Computed values

crystal, symmetry, system, experimental value, method, remark, result
V₂Te₂O₇F₂, P1̄, -, -, r2SCAN+U+rVV10, -, entropy of lattice vibrations at 50 K 22 J/(mol K); entropy of lattice vibrations at 100 K 73 J/(mol K); entropy of lattice vibrations at 200 K 179 J/(mol K); entropy of lattice vibrations at 298 K 268 J/(mol K); entropy of lattice vibrations at 600 K 460 J/(mol K); entropy of lattice vibrations at 1000 K 618 J/(mol K)
MnB2S4O16, P21/c, -, -, r2SCAN+U, -, C_v(50 K) 64 J/(mol K); C_v(100 K) 138 J/(mol K); C_v(200 K) 248 J/(mol K); C_v(298 K) 331 J/(mol K); C_v(600 K) 472 J/(mol K); C_v(1000 K) 529 J/(mol K)
Sr2RhZn3, Pmm2, -, -, DFT-r2SCAN, -, energy above the convex hull 38 meV/atom; cohesive energy (E_coh) 2.55 eV atom⁻¹; total density of states (TDOS) at E_F 0.44 per eV per atom; unrenormalized Sommerfeld coefficient γ_0 6.18 mJ/(mol K²); mass per unit volume 5.44 g/cm^3
LiTbSe₂, R3̄m, -, -, DFT-r2SCAN, -, entropy of lattice vibrations at 50 K 18.0 J/(mol K); entropy of lattice vibrations at 100 K 55.6 J/(mol K); entropy of lattice vibrations at 200 K 113.6 J/(mol K); entropy of lattice vibrations at 298 K 150.8 J/(mol K); entropy of lattice vibrations at 600 K 219.2 J/(mol K); entropy of lattice vibrations at 1000 K 269.6 J/(mol K)
Sc₆SbTe₂, Pnma, -, -, DFT-r2SCAN, -, energy above the convex hull 0.0 meV/atom; cohesive energy (E_coh) 4.39 eV atom⁻¹; total density of states (TDOS) at E_F 0.70 per eV per atom; unrenormalized Sommerfeld coefficient γ_0 14.76 mJ/(mol K²); mass per unit volume 5.00 g/cm^3; spin-orbit-corrected formation energy per atom -0.916 eV atom⁻¹
La₈IrAg₂, C2/m, -, -, DFT-r2SCAN, -, energy above the convex hull 44 meV/atom; cohesive energy (E_coh) 4.29 eV atom⁻¹; total density of states (TDOS) at E_F 1.04 per eV per atom; unrenormalized Sommerfeld coefficient γ_0 27.0 mJ/(mol K²); mass per unit volume 7.21 g/cm^3; spin-orbit-corrected formation energy per atom -0.256 eV atom⁻¹
CaHfSi2O7, C2, -, -, DFT-r2SCAN, -, entropy of lattice vibrations at 50 K 11 J/(mol K); entropy of lattice vibrations at 100 K 44 J/(mol K); entropy of lattice vibrations at 200 K 117 J/(mol K); entropy of lattice vibrations at 298 K 182 J/(mol K); entropy of lattice vibrations at 600 K 332 J/(mol K); entropy of lattice vibrations at 1000 K 462 J/(mol K)
Tl₂Fe₂USe₄, C2/m, -, -, DFT-r2SCAN, -, energy above the convex hull 66 meV/atom; cohesive energy (E_coh) 3.97 eV atom⁻¹; total density of states (TDOS) at E_F 0.22 per eV per atom; unrenormalized Sommerfeld coefficient γ_0 4.68 mJ/(mol K²); mass per unit volume 7.75 g/cm^3; spin-orbit-corrected formation energy per atom -0.709 eV atom⁻¹
La₃InCrS₇, P1, -, -, DFT-r2SCAN, -, entropy of lattice vibrations at 50 K 48 J/(mol K); entropy of lattice vibrations at 100 K 139 J/(mol K); entropy of lattice vibrations at 200 K 293 J/(mol K); entropy of lattice vibrations at 298 K 400 J/(mol K); entropy of lattice vibrations at 600 K 601 J/(mol K); entropy of lattice vibrations at 1000 K 751 J/(mol K)
FeAuSb₄, P2₁/c, -, -, PBEsol+DMFT, -, Sommerfeld coefficient γ 12.924 mJ/(mol K²)
UZrSe₄, C2/m, -, -, r2SCAN+rVV10, -, energy above the convex hull 55 meV/atom; cohesive energy (E_coh) 5.29 eV atom⁻¹; total density of states (TDOS) at E_F 0.38 per eV per atom; unrenormalized Sommerfeld coefficient γ_0 5.40 mJ/(mol K²); mass per unit volume 6.26 g/cm^3; spin-orbit-corrected formation energy per atom -1.494 eV atom⁻¹
LaRhGe₂, Cmcm, -, -, DFT-r2SCAN, -, average atomic volume at 300 K 20.90 Å^3/atom; ρ(300 K) 7.69 g/cm^3; static-lattice bulk modulus 106 GPa; bulk modulus at 0 K 104 GPa; bulk modulus at 300 K 102 GPa; C_p(300 K) 98.4 J/(mol K)
V2MoN3, R32, -, -, PBEsol+DMFT, -, Sommerfeld coefficient γ 7.842 mJ/(mol K²)
Fe2Pt, C2/m, -, -, DFT-r2SCAN, -, energy above the convex hull 43 meV/atom; cohesive energy (E_coh) 5.21 eV atom⁻¹; total density of states (TDOS) at E_F 0.61 per eV per atom; unrenormalized Sommerfeld coefficient γ_0 4.29 mJ/(mol K²); mass per unit volume 12.65 g/cm^3; spin-orbit-corrected formation energy per atom -0.202 eV atom⁻¹
rock salt YSe, Fm3̄m, -, -, PET-OMAD-S (machine-learned potential), -, mean linear expansion coefficient α at 300 K 9.689 ppm/°C; heat-capacity-weighted average of the mode Grüneisen parameters at 300 K 1.300; constant-pressure heat capacity at 300 K 48.26 J/(mol K); S at 298.15 K 72.72 J/(mol K)
Zr₅VAu₂, P4̄m2, -, -, PBEsol+DMFT, not the ground state, Sommerfeld coefficient γ 44.616 mJ/(mol K²)
cubic SrF2, Fm-3m, -, "linear thermal expansion coefficient = 18.1 10⁻⁶/K (fluorite, single crystal), Grüneisen parameter = 1.604 (fluorite, 300 K), heat capacity = 69.9 J/(mol K) (polycrystal, cast), standard entropy = 82.1 J/(mol K) (298 K)", DFT-r2SCAN, -, mean linear expansion coefficient α at 300 K 16.31 ppm/°C; heat-capacity-weighted average of the mode Grüneisen parameters at 300 K 1.601; constant-pressure heat capacity at 300 K 69.24 J/(mol K); S at 298.15 K 80.19 J/(mol K)
B2 NiAl, Pm-3m, -, density = 5.86 g/cm³, DFT-r2SCAN, -, energy above the convex hull 0.0 meV/atom; cohesive energy (E_coh) 4.80 eV atom⁻¹; total density of states (TDOS) at E_F 0.40 per eV per atom; unrenormalized Sommerfeld coefficient γ_0 1.88 mJ/(mol K²); mass per unit volume 6.06 g/cm^3
Co2CuGe2, Pmma, -, -, DFT-r2SCAN, -, energy above the convex hull 25 meV/atom; cohesive energy (E_coh) 4.28 eV atom⁻¹; total density of states (TDOS) at E_F 0.41 per eV per atom; unrenormalized Sommerfeld coefficient γ_0 4.80 mJ/(mol K²); mass per unit volume 8.62 g/cm^3
La₂Rh₄IrB₄, Fmmm, -, -, DFT-r2SCAN, -, energy above the convex hull 0.0 meV/atom; cohesive energy (E_coh) 6.37 eV atom⁻¹; total density of states (TDOS) at E_F 0.34 per eV per atom; unrenormalized Sommerfeld coefficient γ_0 8.7 mJ/(mol K²); mass per unit volume 9.78 g/cm^3; spin-orbit-corrected formation energy per atom -0.778 eV atom⁻¹
3R-NbSe2, R3m, -, "NbSe2 (P63/mmc): Sommerfeld coefficient = 19.08 mJ/(mol K²) (from 0.6 to 10 K, by relaxation calorimetry, on a single crystal), band gap = 0 eV (a metal, no gap)", "r2SCAN+DMFT on the frontier bands at 600 K, paramagnetic", -, m*/m_band (DMFT on the frontier bands) 1.2; linear specific heat coefficient γ per mole of formula units from dynamical mean-field theory applied to the frontier bands 7.6 mJ/(mol K²); calculated electronic gap of the paramagnetic phase from dynamical mean-field theory applied to the frontier bands 0.0 eV; long-lived local moment along one axis from paramagnetic DMFT on the frontier bands 0.3 μ_B
BaMgCu₂Si₂, P3̄m1, -, -, DFT-r2SCAN, -, energy above the convex hull 77 meV/atom; cohesive energy (E_coh) 3.77 eV atom⁻¹; total density of states (TDOS) at E_F 0.48 per eV per atom; unrenormalized Sommerfeld coefficient γ_0 6.84 mJ/(mol K²); mass per unit volume 4.89 g/cm^3
MnFeAs, Pnma, -, -, DFT-r2SCAN, -, energy above the convex hull 75 meV/atom; cohesive energy (E_coh) 3.81 eV atom⁻¹; total density of states (TDOS) at E_F 0.50 per eV per atom; unrenormalized Sommerfeld coefficient γ_0 3.57 mJ/(mol K²); mass per unit volume 7.09 g/cm^3
γ′-Ni₃Al, -, "(311) surface plane, slab thickness = 4.2 Å", -, PBEsol+DMFT, -, Sommerfeld coefficient γ 28.688 mJ/(mol K²)
Sr₂Pd₂In₃, C2/m, -, -, DFT-r2SCAN, -, energy above the convex hull 33 meV/atom; cohesive energy (E_coh) 3.39 eV atom⁻¹; total density of states (TDOS) at E_F 0.45 per eV per atom; unrenormalized Sommerfeld coefficient γ_0 7.42 mJ/(mol K²); mass per unit volume 6.88 g/cm^3
CaV₂O₄, Fddd, -, -, r2SCAN+U, -, C_v(50 K) 11.2 J/(mol K); C_v(100 K) 42.7 J/(mol K); C_v(200 K) 102.2 J/(mol K); C_v(298 K) 133.0 J/(mol K); C_v(600 K) 162.4 J/(mol K); C_v(1000 K) 170.1 J/(mol K)
Ni2Al3 with Ag on 1 of 8 Ni sites and In on 5 of 12 Al sites, -, -, -, DFT-r2SCAN, it fails the test of stability, relative volume change upon formation from the pure elements -6.23 %; heat of formation -0.3801 eV/atom; energy above the convex hull of competing phases 0.1000 eV/atom
Nb₂Te, P4/nmm, -, -, r2SCAN+rVV10, -, energy above the convex hull 3 meV/atom; cohesive energy (E_coh) 5.70 eV atom⁻¹; total density of states (TDOS) at E_F 0.74 per eV per atom; unrenormalized Sommerfeld coefficient γ_0 5.22 mJ/(mol K²); mass per unit volume 8.03 g/cm^3; spin-orbit-corrected formation energy per atom -0.344 eV atom⁻¹
ordered FeSn₀.₅Ge₀.₅, P3m1, -, -, "PET-OMat, harmonic, at constant volume, on a structure that the potential relaxed and DFT didn't", -, harmonic vibrational heat capacity at T = 298 K using a machine-learning force field (MLFF) 46.8 J/(mol K)
CuSbTe, Pnma, -, -, r2SCAN+rVV10, -, energy above the convex hull 20 meV/atom; cohesive energy (E_coh) 3.20 eV atom⁻¹; total density of states (TDOS) at E_F 0.03 per eV per atom; unrenormalized Sommerfeld coefficient γ_0 0.24 mJ/(mol K²); mass per unit volume 6.20 g/cm^3; spin-orbit-corrected formation energy per atom -0.048 eV atom⁻¹
SrY₂Ag₃, P4/mmm, -, -, DFT-r2SCAN, -, energy above the convex hull 29 meV/atom; cohesive energy (E_coh) 3.39 eV atom⁻¹; total density of states (TDOS) at E_F 0.73 per eV per atom; unrenormalized Sommerfeld coefficient γ_0 10.38 mJ/(mol K²); mass per unit volume 6.39 g/cm^3
PbFe₃(PO₄)(SO₄)(OH)₆, R3m, -, -, r2SCAN+U, -, C_v(50 K) 62 J/(mol K); C_v(100 K) 156 J/(mol K); C_v(200 K) 294 J/(mol K); C_v(298 K) 385 J/(mol K); C_v(600 K) 515 J/(mol K); C_v(1000 K) 575 J/(mol K)